First ionization potential
- Zr: 640 kJ/mol
- Dy: 573 kJ/mol